r2SCAN+U+rVV10 predicts that Al2TiCl8 in P21/c has a calculated band gap of 2.48 eV.

PBEsol predicts that Ta2RhNiCu2Al2 in P-4m2 has a calculated band gap of 0.00 eV.

r2SCAN predicts that Ti3ZnB4 in P-6m2 has a calculated band gap of 0.00 eV.

HSE06 predicts that Li2Rh2GeO6 in C2/m has a calculated band gap of 3.72 eV.

HSE06 gives Ga4AlN4As in I-4m2 (external pressure of 5 GPa) a calculated band gap of 0.00 eV.

HSE06+D3(BJ) predicts that CTe2 (carbon ditelluride) in Pbcn has a calculated band gap of 0.88 eV.

CAM-B3LYP gives alpha-divanadium pentoxide in Pmmn (r2SCAN+rVV10 optimized structure) a calculated band gap of 6.37 eV. In experiments on it, the optical gap is 2.3 eV (orthorhombic layered (Pmmn), single crystal, 300 K, transmission EELS).

r2SCAN gives SrCaPtAg in Amm2 a calculated band gap of 0.00 eV.

mBJ gives MgV2O6 (magnesium metavanadate) in C2/m a calculated band gap of 3.33 eV.

r2SCAN predicts that In7P2As3Sb2 in R3m has a calculated band gap of 0.00 eV.

r2SCAN+D3(BJ) gives the (100) surface plane of V4Rh5 in I4/mmm (d_slab = 8.0 Å) a calculated band gap of 0.00 eV.

r2SCAN+U gives LiMn2Cr3O8 in R3m a calculated band gap of 1.12 eV.

AM05 predicts that Be3Zn2Te5 in R3m has a calculated band gap of 1.78 eV.

HSE06 gives CrCoSi in Pnma a calculated band gap of 0.56 eV.

DD-r2SCANH with spin-orbit coupling predicts that TlCaAsO4·6H2O in Pmn2_1 has a calculated band gap of 7.66 eV.

HSE06 gives W2NbSi6 in Fmmm a calculated band gap of 0.00 eV.

HSE06 predicts that a slab model of the (100) surface of HfPt2Cu (~8 Å slab cut parallel to {110} of the tetragonal parent structure, with Ag occupying the outermost Cu sites) has a calculated band gap of 0.00 eV.

HSE06 predicts that Sn4SF6 in Cmc2_1 has a calculated band gap of 3.18 eV.

r2SCAN predicts that CuSeO4 (cupric selenate) in Pnma has a calculated band gap of 1.22 eV.

PBE0 predicts that Rb2Zn3(SeO3)4 in P2_1/c has a calculated band gap of 6.43 eV.

HSE06 gives C30H30N2O16Tm2 in P-1 (remark: 4f levels left out) a calculated band gap of 4.41 eV.

PBEsol predicts that gamma′-NbCo3 has a calculated band gap of 0.00 eV.

GW (G0W0 from r2SCAN) predicts that SnSi5 in Imm2 has a calculated band gap of 0.92 eV.

HSE06 gives tetragonal double perovskite Sr2CdWO6 a calculated band gap of 4.63 eV.